RbCoSbF6 in P3 | r²SCAN+U | conduction-band density-of-states effective mass 11 mₑ | CB effective density of states at 300 K 8.6e+20 cm⁻³ | energy distance to the next-lowest conduction band with the same spin orientation 0.71 eV | energy of the opposite-spin conduction band minimum above the CBM 0.87 eV | hole effective mass mh* 4.7 mₑ | effective hole mass for density of states calculations 7.6 mₑ
Ca5MgTe6 in C2/m, Nd on Ca's site, site 4g at 0 0.33 0, in the growth that favours it most | r²SCAN+rVV10 with HSE06 band edges | formation energy ΔEf with the Fermi level at the center of the bandgap -0.35 eV
GaAl4P5 in Cmc21, #36, temperature: 300, grain: 20, mass of: Ga, mass: 27.0 | Boltzmann equation in r²SCAN+rVV10, with Ga's mass set to 27 | r2SCAN Boltzmann-transport lattice thermal conductivity κ_lat at 300 K, averaged over x, y and z, with the mass of one element artificially changed 77.36 W/(m K) | maximum directional κL at 300 K from the r2SCAN phonon Boltzmann transport equation with one element's mass modified 84.30 W/(m K) | r2SCAN BTE phonon thermal conductivity κph in the direction of poorest heat conduction at 300 K, with one element assigned a different mass 67.60 W/(m K) | lattice thermal conductivity anisotropy κ_max/κ_min at 300 K with one element's mass changed (BTE, r2SCAN) 1.25 | isotopically pure average lattice thermal conductivity at 300 K (r2SCAN, BTE, one element's mass changed) 77.75 W/(m K) | mean relative phonon linewidth at 300 K (BTE, r2SCAN, one element's mass changed) 0.32 %
In2SiS3 in P-1, #2 | DFT-HSE06 | net spin moment 0.00 Bohr magnetons per atom
α-AgCuPO4 | DFT-r2SCAN | root-mean-square displacement of Ag along one axis at 298 K 0.125 Å | root-mean-square displacement of Cu along one axis at 298 K 0.104 Å | root-mean-square displacement of P along one axis at 298 K 0.079 Å | root-mean-square displacement of O along one axis at 298 K 0.107 Å
vacancy-ordered double perovskite rubidium hexabromostannate in Fm-3m, #225 | r²SCAN+rVV10 | K0 17 GPa [measured: bulk modulus = 13.3 GPa (Brillouin scattering / ultrasonics)]
Y7AlS5 in Cmcm, #63 | DFT-r2SCAN | plasma energy ħω_p 2.42 eV | r.m.s. Fermi speed 3.10 ×10⁵ m/s | resistivity–mean free path product (ρλ) 28.4 ×10⁻¹⁶ Ω m² | lowest plasma frequency ωp 1.90 eV | highest plasma frequency ωp in any direction 2.76 eV | ρλ product along the best axis 21.8 ×10⁻¹⁶ Ω m²
corundum-type thulium(III) sulfide, 600 K | DFT-r2SCAN | lattice contribution to the thermal conductivity parallel to a 2.7 W/(m K) | lattice thermal conductivity along the b axis 2.7 W/(m K) | κL along c 3.4 W/(m K)